DFT results

- Y$_{6}$MgSe$_{8}$ in Fm$\bar{3}$m, No. 225: r2SCAN+rVV10 color coordinate L* 37, CIELAB red-green coordinate a* 25, b* 2, CIELAB chroma C* 25
- hexagonal PtSb(10$\bar{1}$0)/orthorhombic barium titanate (010) interface: r2SCAN+rVV10 minimum distance across the interface d$_{min}$ 2.37 Å, interface dipole 0.571 eV
- alpha-KHF2 in I4/mcm, (112) surface, ending in F over K2H2F2: r2SCAN energy of filled surface states above the top of the valence band 0.21 eV, directionally averaged tensile surface stress 0.1 N/m
- Y5P4Te in Immm: r2SCAN bare Drude plasma energy 3.20 eV, lowest unscreened intraband plasma energy over electric-field directions 2.53 eV, lowest plasmon frequency 1.10 eV, transparency bandwidth above the plasmon resonance 0.53 eV, solar absorptivity of the opaque material 65 %, fraction of daylight transmitted by a 10-nm-thick film 45 %
- MgZn$_{2}$P$_{2}$ in P$\bar{3}$m1, No. 164: HSE06 + SOC Seebeck coefficient at zero doping and 600 K with 1/τ(E) ∝ DOS(E) -790 μV/K, Seebeck coefficient at zero doping and 900 K with 1/τ(E) ∝ DOS(E) -517 μV/K
- AgCN in R3m: r2SCAN+rVV10 shifted to the HSE06 gap direct optical absorption onset E$_{onset}$ at 1 μm⁻¹ 4.67 eV, theoretical absorption edge offset above E$_{g}$ 0.52 eV, direct optical absorption onset E$_{onset}$ at 10 μm⁻¹ 5.17 eV, α$_{direct}$ at λ = 589 nm 0.00 per μm, theoretical maximum power conversion efficiency of a 0.5 μm thick solar cell from direct absorption 0.0 %
- Ag2AlAsS4 in P1: r2SCAN (remark: signs depend on the cell's orientation) SHG coefficient d$_{22}$ -43.1 pm/V, SHG coefficient d$_{14}$ 26.6 pm/V, SHG coefficient d$_{31}$ -11.3 pm/V, SHG coefficient d$_{23}$ -10.3 pm/V, SHG coefficient d$_{12}$ -9.59 pm/V, SHG coefficient d$_{32}$ 9.32 pm/V
- Ga$_{7}$AlSb$_{8}$ in F$\bar{4}$3m, No. 216, aluminum antisite on the gallium site, Wyckoff site 24g, x = 0.0, y = 0.25, z = 0.25, growth conditions minimizing the defect's E$_{form}$: r2SCAN+rVV10 with HSE06 band edges energy of formation for net charge 0 with the electron chemical potential at the VBM 0.04 eV
- K6O2Se in P-31m: SevenNet-l3i5 (machine-learned potential) wavenumber of the lowest-lying optical phonon at the Brillouin zone centre (negative if imaginary) 73.01 cm^-1
- Cu$_{2}$Al in I4/mmm, No. 139: r2SCAN elastic shear modulus 48.4 GPa, elastic modulus (E) 131 GPa, negative ratio of transverse to axial strain 0.35, density 6.93 g cm⁻³, bulk modulus 148 GPa, elastic anisotropy (universal index) 18
- β-silicon nitride, aluminum–vacancy defect pair ($\mathrm{Al_{Si}}$–$\mathrm{V_{N}}$): r2SCAN metastable (2+/+) double donor level above the valence band 0.66 eV, metastable (+/0) donor level above the valence band -0.07 eV
- Ba3CdTa2O9 in P-3m1, Ba vacancy, site 2d at 1/3 2/3 0.34: r2SCAN with HSE06 band edges (remark: further charges may be stable) no. of unpaired electrons for defect charge +2 0.00, no. of unpaired electrons for defect charge -1 1, no. of unpaired electrons for defect charge -2 0.00
- Sc$_{6}$As$_{2}$Te$_{3}$Se in C2/m, No. 12: r2SCAN mean Bader charge on scandium atoms 1.59 e, mean Bader charge on arsenic atoms -1.95 e, mean Bader charge on tellurium atoms -1.35 e, mean Bader charge on selenium atoms -1.59 e
- Ba$_{2}$Ag in P$\bar{3}$m1, No. 164, cadmium substitutional on silver, 1 out of 9: HSE06 average DOS within approximately ±0.4 eV of the Fermi level 0.940 states/eV per atom
- Ba3AlF9 in Pnma, S on F's site, site 4c at 0.36 0.25 0.65: r2SCAN with HSE06 band edges (remark: further charges may be stable) E$_{ZPL}$ (electron capture, initial charge 0) 4.78 eV, E$_{rel}$ (e⁻ capture at q = 0) 1.40 eV, average vibrational quantum for electron capture by a centre of charge 0 36 meV, lower bound on the HR factor for electron capture at charge 0 38.6, classical barrier for electron capture by multiphonon emission at a center of charge 0 2.03 eV, PL band maximum ħω_max for radiative capture of a CBM electron in charge state 0 3.37 eV
- K$_{2}$NaMnO$_{4}$ in Fddd, No. 70: r2SCAN+U CBM effective mass 17.00 m0
- Sc$_{3}$AuC in P$\bar{6}$, No. 174: r2SCAN mean Bader charge on scandium atoms 1.53 e, mean Bader charge on gold atoms -2.89 e, mean Bader charge on carbon atoms -1.71 e
- BaCaPb (101) surface in P4/nmm, No. 129, film thickness 8.9 Å: HSE06 (remark: doubtful: the gap is so narrow that the bands may be crossed or inverted) theoretical band-gap energy 0.11 eV
- face-centered cubic nickel, T = 600 K: r2SCAN (remark: metallic, and in good metals electrons carry most of the heat; by PBEsol, their part is 430 W/(m K) at 300 K; the lattice part leaves out scattering by electrons, so may be too high) phonon thermal conductivity 17 W m-1 K-1, isotopically pure lattice thermal conductivity 19 W m-1 K-1, phonon thermal conductivity for a grain size of 100 nm 15 W m-1 K-1, lattice heat diffusivity 4.5 mm²/s, heat capacity at constant volume (C$_{v}$) 3.85 MJ/(m³ K), heat-capacity-weighted anharmonic linewidth (% of frequency) 1.4
- Hg$_{4}$Se$_{3}$Te in R3m, No. 160, (0001) in-plane biaxial strain of -1%: PBEsol E$_{strained}$ − E$_{unstrained}$ 1.535 meV per atom, average in-plane stress (tensile positive) -0.793 GPa
- Y$_{2}$Ga$_{3}$Al$_{3}$ in Pmmm, No. 47: MS-PBEl formation energy from the elements -0.49 eV per atom
- C$_{9}$H$_{19}$BN$_{4}$O$_{5}$ in Cc, No. 9: r2SCAN+rVV10 shifted to the HSE06 gap refractive index extrapolated to infinite wavelength 1.61, ion-clamped dielectric constant 2.60, refractive index at 589 nm 1.63, long-wavelength birefringence 0.057, birefringence (λ = 589 nm) 0.059, Abbe coefficient 75
- Ca$_{8}$Ag$_{2}$In in Cm, No. 8: r2SCAN bulk modulus 26 GPa
- Ba$_{3}$Cr$_{2}$S$_{6}$ in R$\bar{3}$c, No. 167: r2SCAN formation energy relative to the convex hull 26 meV per atom, cohesive energy E$_{c}$ 4.60 eV per atom, density 4.48 g cm⁻³
- ε-bismuth oxide in Pccn, No. 56, (001) in-plane biaxial strain of -1.2%: r2SCAN volume 17.7 Å³ per atom; vs lab value: unstrained Bi2O3 (Pccn): volume 17.62 Å³/atom (293 K, diffraction)
- Pt$_{5}$ZnGa$_{2}$ in Cmmm, No. 65: r2SCAN, with independent particles thin-film extinction coefficient (k) at λ = 365 nm 2.74, real part of the film's complex refractive index at 365 nm 2.13
- ZrNbB$_{4}$ in P6/mmm, No. 191: anisotropic Eliashberg theory in r2SCAN anisotropic Eliashberg T$_{c}$ (r2SCAN, with any spin-orbit correction) 0.4 K
- Sr$_{2}$PtAu$_{3}$In$_{4}$ in P$\bar{4}$m2, No. 115: r2SCAN bare Drude plasma energy 4.94 eV, lowest unscreened intraband plasma energy over electric-field directions 3.60 eV, lowest plasmon frequency 10.82 eV, −ε$_{1}$/ε$_{2}$ at 633 nm 1.0, solar absorptivity of the opaque material 30 %, fraction of daylight transmitted by a 10-nm-thick film 33 %
- Cd$_{2}$SnSiP$_{4}$ in I$\bar{4}$, No. 82, arsenic substitutional on silicon: r2SCAN with HSE06 band edges photoluminescence linewidth at 300 K for recombination of a valence-band hole with the defect in charge state 0 0.27 eV
- Cu$_{2}$Ni$_{7}$O$_{12}$ in C2/m, No. 12: r2SCAN+U volume 10.0 Å³ per atom
- In$_{5}$P$_{3}$As$_{2}$ in Imm2, No. 44: HSE06 theoretical E$_{g}$^dir 0.909 eV; vs lab value: In5P3As2 (alloy, F-43m): band gap 0.93 eV (film, 4 K, photoluminescence)
- Cu3TaTe2Se2 in Cmm2, at 300 K: r2SCAN+rVV10 50% quantile of the κ$_{L}$-weighted phonon frequency distribution 33 cm^-1, 90% quantile of the κ$_{L}$-weighted phonon frequency distribution 58 cm^-1